Crystal & Space group & System & Method & Remark & Result & experiment \\
\hline
BSi2P & I-42d, tetragonal & at 8 GPa & WC & - & computed bandgap 0.15 eV & - \\
amorphous Al52Si35Hf13 oxide & - & - & r2SCAN+rVV10 & a learned potential made the glass; this method failed its lab check; its conductivities tend to be low & Allen-Feldman thermal conductivity at 100 K 0.417 W/mK; Allen-Feldman thermal conductivity at 150 K 0.616 W/mK; Allen-Feldman thermal conductivity at 200 K 0.765 W/mK; Allen-Feldman thermal conductivity at 250 K 0.875 W/mK; Allen-Feldman thermal conductivity at 400 K 1.07 W/mK; Allen-Feldman thermal conductivity at 500 K 1.13 W/mK & - \\
TbCoGa4Ge & P4/mmm, tetragonal & - & r²SCAN & - & modulus of rigidity 44 GPa; Young's modulus of elasticity 115 GPa & - \\
Hf3C2N & Immm & (011) surface, ending in half a plane of N over Hf & r²SCAN & - & vertical relaxation of surface nitrogen (negative towards the centre of the slab) -0.21 angstrom & - \\
ReOF4 & C2/c, monoclinic & - & r2SCAN+rVV10 & - & computed bandgap 1.57 eV & - \\
LaIrH6 & R-3m, rhombohedral & - & LDA & - & directionally averaged hole effective mass (harmonic mean) 0.425 m_e & - \\
BaPt2As2 & I4/mmm & (110) surface & r²SCAN & - & WF 3.44 eV & - \\
ZnS0.0625Se0.9375/ZnS0.625Te0.375 heterostructure, (001) orientation, at the in-plane lattice constant of ZnS0.625Te0.375 & - & - & HSE06+SOC & - & barrier height for electrons going from ZnS0.0625Se0.9375 to ZnS0.625Te0.375 0.134 eV; barrier height for holes going from ZnS0.0625Se0.9375 to ZnS0.625Te0.375 -0.456 eV; computed energy gap of ZnS0.0625Se0.9375 2.353 eV; computed energy gap of ZnS0.625Te0.375 2.031 eV & - \\
WFeCo2 & Fm-3m & - & r²SCAN & - & R at λ = 450 nm 54 %; R at λ = 550 nm 54 %; R at λ = 633 nm 54 %; R at λ = 650 nm 53 % & - \\
Ga2SnSe3 & R3m & - & HSE06 & - & computed bandgap 1.44 eV & - \\
Ga7AlSb8 & F-43m & - & r2SCAN+rVV10 and r2SCAN & - & electron–LO-phonon coupling constant α_e 0.021; electron polaron binding energy E_p 0.62 meV; electron polaron effective mass 0.037 m_e; α_h 0.058; E_b (hole polaron) 1.7 meV; effective mass of the hole polaron 0.31 m_e & - \\
PdAu2Sb4 & C2/m, monoclinic & - & r²SCAN & - & electronic density of states at the Fermi level N(E_F) 0.48 per eV per atom & - \\
Rb2PbHgI6 & P1, triclinic & - & r2SCAN+rVV10 & - & Bader partial charge averaged over Rb sites 0.85 e; Bader partial charge averaged over Pb sites 0.96 e; Bader partial charge averaged over Hg sites 0.43 e; Bader partial charge averaged over I sites -0.51 e & - \\
chalcopyrite CuGaTe2 & I-42d & - & HSE06 & - & computed smallest valence-to-conduction band separation at the same k-point 1.33 eV; mass density 5.83 g/cc; E_compound − E_competing phases -73 meV/atom & band gap = 1.18 eV (chalcopyrite), density = 5.99 g/cm³ (chalcopyrite) \\
cubic Y2O3 & - & defect pair of nitrogen substituting for oxygen and hydrogen at an interstitial site & HSE06 & - & (4+/3+) charge transition level above the VBM 0.97 eV; (4+/3+) charge transition level below the CBM 4.69 eV; (3+/0) charge transition level above the VBM 1.25 eV; (3+/0) charge transition level below the CBM 4.41 eV; (0/2-) charge transition level above the VBM 4.53 eV; (0/2-) charge transition level below the CBM 1.13 eV & - \\
TiH2I3 & P6_3/mmc, hexagonal & - & r2SCAN+U+rVV10 & - & energy separation to the next valence band of the same spin 0.00 eV & - \\
Be2(BO3)(OH) & Pbca & - & r²SCAN & - & energy above the convex hull 0.0 meV/atom; cohesive energy (E_coh) 5.97 eV atom⁻¹; mass density 2.38 g/cc & density = 2.36 g/cm³ (hambergite, printed as specific gravity) \\
CoPdTe4 & C2/m, monoclinic & - & r2SCAN+rVV10 & - & plasma energy ħω_p 4.14 eV; square root of the mean-square Fermi velocity 7.23 ×10⁵ m/s; ρ_0 × λ 22.0 ×10⁻¹⁶ Ω m²; lowest plasma frequency ω_p 3.26 eV; ħω_p (max) 4.76 eV; ρ × λ (best axis) 16.8 ×10⁻¹⁶ Ω m² & - \\
Ti2In5 & P4/mbm, tetragonal & tantalum substituting for titanium, 1 in 8 & TM & doubtful: it includes the strain energy of another functional's geometry & substitutional energy 0.70 eV & - \\
HgN3 & P21/c & - & r2SCAN+rVV10 & - & energy above the convex hull 567 meV/atom; cohesive energy (E_coh) 3.25 eV atom⁻¹; mass density 6.39 g/cc; spin-orbit-corrected formation energy per atom 0.535 eV atom⁻¹ & formation enthalpy = 594.1 kJ/mol for Hg2(N3)2 (298 K) \\
Na4Ce2Br9 & P-3c1, trigonal & - & r2SCAN+U & - & computed smallest valence-to-conduction band separation at the same k-point 0.48 eV & - \\
GaO & Immm, orthorhombic & - & r²SCAN & - & modulus of rigidity 55.5 GPa; Young's modulus of elasticity 143 GPa; lateral contraction ratio ν 0.29; mass density 5.32 g/cc; hydrostatic bulk modulus 108 GPa; elastic anisotropy index Aᵁ 2.3 & - \\
CsZnCdBO3Cl2 & R3, rhombohedral & - & r2SCAN+D3(BJ) & - & formation enthalpy -1.97 eV atom⁻¹ & - \\
bismuthinite (Bi2S3) & Pnma, orthorhombic & - & r2SCAN+rVV10 & - & cell volume per atom 25.1 Å³ per atom & volume = 25.36 Å³/atom (diffraction) \\